Computed values

At the GGA-PBE level, Hg1 Mg1 Se1 Te1 [R3m] (remark: without LO-TO splitting) shows a highest zone-center phonon of 232 cm⁻¹.
According to GGA-PBEsol, CsCl-type LiPb (remark: without LO-TO splitting) has a highest zone-center phonon of 256 cm⁻¹.
According to GGA-PBEsol, Al2 Ni1 Rh1 [P4/mmm] (remark: without LO-TO splitting) has a highest zone-center phonon of 402 cm⁻¹.
In experiments on Sr2TiO4 (I4/mmm), the highest zone-centre phonon is 578 cm⁻¹ (powder, Raman). According to GGA-PBEsol, K2NiF4-type strontium orthotitanate (remark: without LO-TO splitting) has a highest zone-center phonon of 557 cm⁻¹.
At the GGA-PBEsol level, Al2 P1 Sb1 [P-4m2] (remark: without LO-TO splitting) shows a highest zone-center phonon of 383 cm⁻¹.
At the PET-OMAD-S (machine-learned potential) level, Hf1 Se4 Sn1 [I-4] (remark: without LO-TO splitting) shows a highest zone-center phonon of 237 cm⁻¹.
At the r²SCAN level, O6 Sc1 Ta1 Ti1 [Pc] (remark: without LO-TO splitting) shows a highest zone-center phonon of 843 cm⁻¹.
According to r²SCAN, FeP4 [C2221] (remark: without LO-TO splitting) has a highest zone-center phonon of 523 cm⁻¹.
According to GGA-PBEsol, Ag2 Ge2 Sr1 [I4/mmm] (remark: without LO-TO splitting) has a highest zone-center phonon of 226 cm⁻¹.
According to PET-OMAD-S (machine-learned potential), Ca3Bi2 [P-3m1] (remark: without LO-TO splitting) has a highest zone-center phonon of 171 cm⁻¹.
As measured, unstrained ZnSe (zincblende, F-43m) has a highest zone-centre phonon of 207 cm⁻¹ (Raman scattering). At the GGA-PBE level, zinc selenide (+2.4% biaxial strain in the (001) plane, other dimensions held) (remark: without LO-TO splitting) shows a highest zone-center phonon of 200 cm⁻¹.
According to PET-OMAD-S (machine-learned potential), ZrCu2Zn [Fm-3m] (remark: without LO-TO splitting) has a highest zone-center phonon of 224 cm⁻¹.
According to GGA-PBE, CuAl [P-6m2] (remark: without LO-TO splitting) has a highest zone-center phonon of 304 cm⁻¹.
As measured, Bi1 Sb1 Te3 (alloy, R-3m) has a highest zone-centre phonon of 155.5 cm⁻¹ (Raman). At the r2SCAN+rVV10 level, Bi1 Sb1 Te3 [R3m] (remark: without LO-TO splitting) shows a highest zone-center phonon of 164 cm⁻¹.
According to GGA-PBEsol, delafossite CuRhO2 [R-3m] (remark: without LO-TO splitting) has a highest zone-center phonon of 688 cm⁻¹.
According to PET-OMAD-S (machine-learned potential), Mo1 W1 [P4/nmm] (remark: without LO-TO splitting) has a highest zone-center phonon of 233 cm⁻¹.
At the PET-OMat-S (machine-learned potential) level, N4 Nb1 Ti3 [P4/mmm] (remark: without LO-TO splitting) shows a highest zone-center phonon of 564 cm⁻¹.
According to GGA-PBEsol, PdBi [P63/mmc] (remark: without LO-TO splitting) has a highest zone-center phonon of 184 cm⁻¹.
According to GGA-PBEsol, Ta1 W2 [Fmmm] (remark: without LO-TO splitting) has a highest zone-center phonon of 195 cm⁻¹.
At the PET-OMAD-S (machine-learned potential) level, NiAs-type PtSn [P63/mmc] (at 4 GPa) (remark: without LO-TO splitting) shows a highest zone-center phonon of 199 cm⁻¹.
According to PET-OMAD-S (machine-learned potential), La1 Rh2 Si2 [I4/mmm] (remark: without LO-TO splitting) has a highest zone-center phonon of 351 cm⁻¹.
At the PET-OMat-S (machine-learned potential) level, C1 Ge1 Pb1 Sn1 [P3m1] (remark: without LO-TO splitting) shows a highest zone-center phonon of 563 cm⁻¹.
As measured, BP (zinc blende, F-43m) at ambient pressure has a highest zone-centre phonon of 794 cm⁻¹ (300 K, Raman scattering). At the GGA-PBEsol level, c-boron phosphide (at 5 GPa) (remark: without LO-TO splitting) shows a highest zone-center phonon of 833 cm⁻¹.
When LiBr0.4Cl0.6 (alloy, Fm-3m) is measured, the highest zone-centre phonon is 181 cm⁻¹ (film, 295 K, far-infrared transmission minimum). According to LDA, Li5Cl3Br2 [R-3m] (remark: without LO-TO splitting) has a highest zone-center phonon of 401 cm⁻¹.